Computed values

formula & symmetry & case & functional & remark & result & experimental value \\
\hline
Nb-Pd-Cu compound NbPd$_{6}$Cu & P4/mmm, tetragonal & - & DFT (r2SCAN) & - & color coordinate L* 86; CIELAB a* -3; color parameter b* 2; CIELAB chroma C* 3 & - \\
Sc4AuS2 & Cmcm & - & DFT (r2SCAN) & - & number of electrons in occupied 3d states per Sc atom 1.9; E$_{F}$-referenced center of mass of the occupied Sc 3d partial DOS -2.37 eV; number of electrons in occupied 5d states per Au atom 9.5; E$_{F}$-referenced center of mass of the occupied Au 5d partial DOS -5.12 eV; number of electrons in occupied 3p states per S atom 4.7; E$_{F}$-referenced center of mass of the occupied S 3p partial DOS -5.40 eV & - \\
Mg-Au compound Mg$_{5}$Au$_{2}$ & Ibam, orthorhombic & - & DFT (r2SCAN) & - & absorptive part of the interband relative permittivity at 0.5 eV 65; absorptive part of the interband relative permittivity at 0.75 eV 37; absorptive part of the interband relative permittivity at 1 eV 24; absorptive part of the interband relative permittivity at 1.25 eV 21; absorptive part of the interband relative permittivity at 1.5 eV 19; absorptive part of the interband relative permittivity at 2 eV 18 & - \\
magnesium chromium tantalum nitride Mg$_{2}$CrTaN$_{4}$ & P2/m, monoclinic & point defect V$_{Cr}^{×}$, Cr-rich & DFT (r2SCAN) & - & E$_{f}$ (unrelaxed) 7.43 eV & - \\
NdBe13 & Fm-3c & - & DFT (r2SCAN) & - & Fermi-level density of states 0.18 per eV per atom & - \\
CuRb$_{5}$O$_{2}$Te & P4/mmm, tetragonal & - & SevenNet-0 (machine-learned potential) & - & frequency of the lowest Γ-point optical mode (negative values denote imaginary frequencies) 41.10 cm^-1 & - \\
Ti-Ta-Mo compound Ti$_{6}$TaMo$_{2}$ & C2/m, monoclinic & - & DFT (r2SCAN) & - & V/N 16.8 Å³ per atom & - \\
Sn2S3 & P21/m & - & hybrid DFT (HSE06) & - & calculated band gap 0.95 eV & Sn2S3 (Pnma): band gap 1.15 eV (powder, optical measurement) \\
Heusler InAu$_{2}$Pr & - & (331) face & DFT (r2SCAN) & - & workfunction 3.69 eV & - \\
Mo-Co-Ni compound MoCoNi & P3m1, trigonal & - & MACE-MPA-0 (machine-learned potential) & - & formation energy 0.20 eV atom⁻¹ & - \\
CuBe2CoO4 & P-3m1 & temperature: 300 & Boltzmann equation in r²SCAN+U & - & mean phonon thermal conductivity κ$_{ph}$ at 300 K calculated using r2SCAN with a Hubbard U correction 123.3 W m-1 K-1; lowest directional κ$_{L}$ at 300 K (r2SCAN+U, phonon BTE) 61.76 W m-1 K-1; ratio of maximum to minimum directional lattice thermal conductivity at 300 K from the Boltzmann transport equation with r2SCAN+U 2.49; mean phonon Γ/ω at 300 K (r2SCAN+U BTE) 0.51 %; off-diagonal share of the phonon thermal conductivity at 300 K in an r2SCAN+U BTE calculation 0.14 % & - \\
MgAg$_{2}$GeO$_{4}$ & I-4, tetragonal & point defect Li$_{Mg}$, in equilibrium with the phases into which the crystal would decompose & r²SCAN with HSE06 band edges & further charges may be stable & charge-state 0 formation energy (E$_{F}$ at the VB maximum) 0.66 eV; charge-state -1 formation energy (E$_{F}$ at the VB maximum) 1.67 eV & - \\
Ca2YTcO6 & P21/c & - & DFT (r2SCAN) & - & Curie temperature 50 K; T$_{MF}$ 92 K; paramagnetic Curie temperature θ$_{p}$ 92 K; spin-wave bandwidth 74 meV; spin wave stiffness parameter D$_{sw}$ 41 meV Å²; magnetic exchange stiffness (A$_{ex}$) 0.25 pJ/m & - \\
RbK₂Tl₃Cl₆ & C2/m & - & r²SCAN+rVV10 & - & bulk elastic modulus 22 GPa & - \\
BaAg2SnSe4 & I222 & - & r²SCAN + SOC & The undoped crystal's own electrons and holes change the coefficient by 10 μV/K or more up to 10¹⁸ per cm³ at 600 K and up to 10¹⁹ at 900 K, and the second set's often at heavier doping and lower temperature too. Those values hang on the gap, and on giving electrons and holes the same relaxation time. r2SCAN usually makes a gap too narrow. HSE06 gives these bands a gap of 0.88 eV & undoped Seebeck coefficient α at 300 K (scattering rate ∝ DOS) -283 μV K⁻¹; undoped Seebeck coefficient α at 600 K (scattering rate ∝ DOS) -123 μV K⁻¹; undoped Seebeck coefficient α at 900 K (scattering rate ∝ DOS) -17 μV K⁻¹ & - \\
C$_{14}$H$_{15}$ClO$_{2}$S & P-1, triclinic & - & r²SCAN+rVV10 & - & formation energy -0.15 eV atom⁻¹ & - \\